Task: estimate the r2SCAN+D3(BJ) result for Si_P in trigonal bismuth phosphate (on 1 of 6 sublattice sites).
Answer: total magnetic moment per cell 1 μB and highest spin moment of any atom 0.117 μB

Task: estimate the DFT (r2SCAN) result for MgScPt4Ga2 in No. 38.
Answer: DOS near EF (about ±0.2 eV) 0.322 states/eV per atom

Q: What does MS1 give for LaNiSi2 in No. 166 (same cell size and shape as SrNiSi2)?
A: The DOS near EF (about ±0.2 eV) is 0.381 states/eV per atom and the mean Fermi velocity ⟨vF⟩ is 5.938 10⁵ m/s.

In the lab, PtSb2 (Pa-3) shows a formation enthalpy of -159.6 kJ/mol (powder, high-temperature direct synthesis calorimetry).
Q: What does optB88-vdW give for PtSb2 in Fm-3m?
A: The formation energy from the elements is -0.23 eV atom⁻¹.

Q: What does r2SCAN+rVV10 give for C6H8CdN6O6 in No. 14?
A: The NN O–H separation is 0.98 angstrom, the NN N–H separation is 1.04 angstrom, the NN C–H separation is 1.08 angstrom, the NN C–O separation is 1.25 angstrom, the NN C–N separation is 1.32 angstrom and the NN Cd–O separation is 2.31 angstrom.

Q: What does DFT (r2SCAN) give for BaHf2F11 in No. 72?
A: The volume scaling exponent of the magnetic moment is 0.07 and the K is 46.0 GPa.

Q: What does HSE06 + SOC give for free carriers (electrons) in AgBiF4 in No. 123?
A: The thermoelectric power (TEP) at 600 K with doping of 1e+18 per cubic centimetre is -515 μV/K, the thermoelectric power (TEP) at 600 K with doping of 1e+19 per cubic centimetre is -319 μV/K and the thermoelectric power (TEP) at 600 K with doping of 1e+20 per cubic centimetre is -140 μV/K.

Q: What does DFT (r2SCAN) give for Ca6GeO8 in Fm-3m?
A: The mean onsite force constant of the calcium atoms is 156 N/m, the mean onsite force constant of the germanium atoms is 321 N/m and the mean onsite force constant of the oxygen atoms is 153 N/m.

Task: estimate the GW (G0W0 from HSE06) result for chalcopyrite ZnGeSb2 in I-42d.
Answer: computed smallest valence-to-conduction band separation at the same k-point 0.67 eV, renormalisation factor Z at the valence-band maximum 0.77, quasiparticle residue at the bottom of the conduction band 0.77, computed band-gap energy (incl. SOC) 0.49 eV and computed direct gap Eg,dir with spin-orbit coupling included 0.49 eV

Task: estimate the HSE06, on the structure from r2SCAN+rVV10, of the electrons alone, at long wavelengths result for BiCuP2S6 in No. 148.
Answer: Δn (HSE06) 0.601 and HSE06 refractive index 2.579

Q: What does r2SCAN+U+rVV10 give for KVAsI6 in No. 149?
A: The distance to the convex hull is 42 meV per atom, the mass per unit volume is 4.38 g/cc and the ΔHf (incl. SOC) is -0.667 eV atom⁻¹.

Task: estimate the hybrid DFT (HSE06) result for H_O in a-N18.18O45.45Si36.36 (remark: this method missed its lab check in oxides; a learned potential made the glass; HSE06 spreads holes too much in silica).
Answer: standard deviation of the vertical 0 → +1 trap level above the valence band edge, taken over sites 0.60 eV and standard deviation of the vertical 0 → -1 trap level above the valence band edge, taken over sites 0.44 eV